Benchmark for tellurobismuthite (Bi2Te3)

Density. Calculations give 7.607 g/cm³ with r2SCAN+D3(BJ), 7.84 g/cm³ with vdW-DF-cx, 7.59 g/cm³ with r2SCAN+U+rVV10, 7.66 g/cm³ with optB86b-vdW, 7.28 g/cm³ with DFT-r2SCAN, 7.5 g/cm³ with r2SCAN+D4, 7.33 g/cm³ with r2SCANh, 7.719 g/cm³ with HSE06+D3, 7.59 g/cm³ with r2SCAN+D3, 7.62 g/cm³ with rev-vdW-DF2, 7.59 g/cm³ with r2SCAN+rVV10, 7.39 g/cm³ with optB88-vdW and 7.31 g/cm³ with DFT-HSE06. In the lab it is 7.74 g/cm³ (hexagonal, 298 K), 7.7 g/cm³ (300 K), 7.73 g/cm³ (298 K) and 7.862 g/cm³ (tellurobismuthite, Bi2Te2S type, 298 K, X-ray diffraction).

Transverse speed of sound. Calculations give 1.46 km/s with revTPSS, 1.55 km/s with optB86b-vdW, 1.74 km/s with DFT (LDA), 1.65 km/s with DFT-PBEsol, 1.5 km/s with r2SCAN+D4, 1.37 km/s with vdW-DF2, 1.26 km/s with DFT-r2SCAN, 1.51 km/s with optB88-vdW, 1.21 km/s with DFT-PBE, 1.55 km/s with r2SCAN+D3, 1.71 km/s with PBE+D3, 1.61 km/s with vdW-DF-cx, 1.79 km/s with revPBE+D3 and 1.36 km/s with LAK. In the lab it is 1.55 km/s (polycrystal, 300 K, resonant ultrasound).

Cohesive energy. Calculations give 2.55 eV/atom with DFT-r2SCAN, 2.67 eV/atom with diffusion Monte Carlo, on the r2SCAN+rVV10 structure, 2.59 eV/atom with the RPA on formation and cohesion (on r2SCAN's orbitals), 2.79 eV/atom with r2SCAN+rVV10, 2.76 eV/atom with AFQMC, on the r2SCAN+rVV10 structure and 2.59 eV/atom with RPA, on the r2SCAN+rVV10 structure. Experiment gives 2.34 eV per atom (heats of formation).

Band gap. Calculations give 0.58 eV with DFT-PBE, 0.86 eV with DFT-HSE06, 3.27 eV with M06-2X, 0.62 eV with MS2, 1.84 eV with r2SCAN0, 4.45 eV with LC-ωPBE, on the r2SCAN+rVV10 structure, 1.68 eV with PBE0, 0.70 eV with r2SCAN+U+rVV10, 0.95 eV with QSGW, on the r2SCAN+rVV10 structure, 0.88 eV with GW (G0W0@r2SCAN), 1.19 eV with mTASK, on the r2SCAN+rVV10 structure, 0.23 eV with rVV10, 0.34 eV with DFT (LDA) and 0.90 eV with DFT-r2SCAN. Measurements give 0.13 eV (tetradymite-type, 300 K) and 0.14 eV (300 K, optical absorption).

Lattice constant c. Calculations give 32.37 Å with DFT-PBE, 31.47 Å with r2SCAN+rVV10, 32.84 Å with vdW-DF2, 31.37 Å with rVV10, 29.97 Å with DFT (LDA), 31.37 Å with r2SCAN+D3(BJ), 32.72 Å with DFT-HSE06, 32.51 Å with r2SCANh, 32.44 Å with DFT-r2SCAN, 30.06 Å with revPBE+D3, 30.42 Å with DFT-PBEsol, 32.78 Å with PBE0, 31.71 Å with r2SCAN+D4 and 32.89 Å with r2SCAN-L. In the lab it is 30.44 Å (tellurobismutite) and 30.36 Å (trigonal, layered).

Formation energy. Calculations give -0.231 eV/atom with PBE+D3, -0.206 eV/atom with DFT-PBEsol, -0.271 eV/atom with DFT-r2SCAN, -0.272 eV/atom with r2SCAN+D4, -0.24 eV/atom with DFT-PBE, -0.231 eV/atom with PBE+D3(BJ), -0.212 eV/atom with DFT (LDA), -0.292 eV/atom with PET-OMATPES (a learned potential that was trained on r2SCAN), at its own relaxed structure and not DFT's, -0.212 eV/atom with vdW-DF3-opt2, -0.234 eV/atom with BEEF-vdW, with its ensemble's spread, -0.174 eV/atom with LAK, -0.223 eV/atom with optB88-vdW, -0.259 eV/atom with DFT-HSE06 and -0.26 eV/atom with PBE0. In the lab it is -79.21 kJ/mol, or -0.1642 eV/atom (formation enthalpy, powder, 298 K, EMF of concentration cells), -78.7 kJ/mol, or -0.163 eV/atom (formation enthalpy, hexagonal, 298 K), -77.4 kJ/mol, or -0.1604 eV/atom (formation enthalpy, 298 K) and -78.2 kJ/mol, or -0.162 eV/atom (formation enthalpy).